First-principles data

At the VASP (PBEsol with hybrid band edges) level, CuGaSe₂ grown at 800 °C (anion share 1, Cu share 1) with Mg at a doping level of 10^18.7 cm⁻³ shows a log10 of the hole concentration in cm⁻³ of 18.26, an acceptor ionisation energy of 0.0408 eV and a log₁₀ of the charge carried by compensating defects in e per cm³ of 20.28. At the r2SCAN+U, at the ground state's structure level, monoclinic Al₂S₄Sr (P2₁) shows an estimated E_CBM − E_5d for Eu²⁺ of 1.22 eV. At the r2SCAN+U level, monoclinic CuF₆Mn₂ (P2₁/c) (remark: the magnetic order is undecided) shows a largest atom-resolved magnetic moment of 4.16 μB, a saturation magnetization of 0.00 T and an energy change from FM to the most stable non-FM ordering of -54.5 meV per magnetic atom. At the DFT (PBEsol) level, trigonal CCl₂Nb₂Sn (P3̄m1) (wavelength: 633, thickness: 10) shows a lowest plasma energy ħω_p over all polarisations of 0.48 eV, a R(633 nm) of 61 %, a −Re(ε)/Im(ε) at a wavelength of 633 nm of 0.24, a color coordinate L* of 83, an a* of -1 and a b* of 2. At the DFT (PBEsol) level, GaAlBP3 (P3m1) shows a theoretical smallest direct gap of 1.073 eV. At the DFT (PBEsol) level, tetragonal Pt₂Si shows a softest optical mode frequency at q = 0 (negative if unstable) of 137.4 cm-1, a phonon-induced electrical resistivity parallel to the basal plane at 300 K of 4.701 μΩ-cm, a phonon-induced electrical resistivity in the c direction at 300 K of 3.506 μΩ-cm, an electron-phonon coupling strength λ of 0.264 and a conduction-electron mean free path at 300 K of 35.94 nm. When Pt2Si (I4/mmm) is measured, the resistivity is 35.2 μΩ cm (film, 295 K, four-point probe). According to DFT (PBEsol), the (110) surface of Ru (Fm-3m) (9.3 Å film) has a surface formation energy of 3.32 J m-2. According to DFT (LDA), KYTe2 (R-3m) has an electron effective mass m* of 0.40 m_0. According to PBEsol, from the optical spectrum, hexagonal In₉KNi₂ (P6/mmm) (wavelength: 633, thickness: 10) has a plasma frequency of the conduction electrons of 3.98 eV. At the the Bethe-Salpeter equation (on r2SCAN's bands) level, As3O3Br3 (P31m) shows a lowest singlet exciton binding energy from the Bethe–Salpeter equation of 1.074 eV, a first bright exciton energy above S1 of 0.000 meV, a total oscillator strength of the first bright excitonic transition of 3.14 per nm³, an oscillator strength of the first bright exciton along its strongest polarization direction of 9.4 per nm³ and an exciton singlet–triplet splitting of 507.5 meV. According to optB86b-vdW, zinc-blende Si₀.₅Ge₀.₅ has an electron effective mass m* of 0.27 m_0. According to DFT (LDA), tetragonal ordered CuCrP₀.₅As₀.₅ (P4mm) (+1.8% shear deformation between [110] and [001]) has a total magnetic moment per atom of 0.03 Bohr magnetons per atom.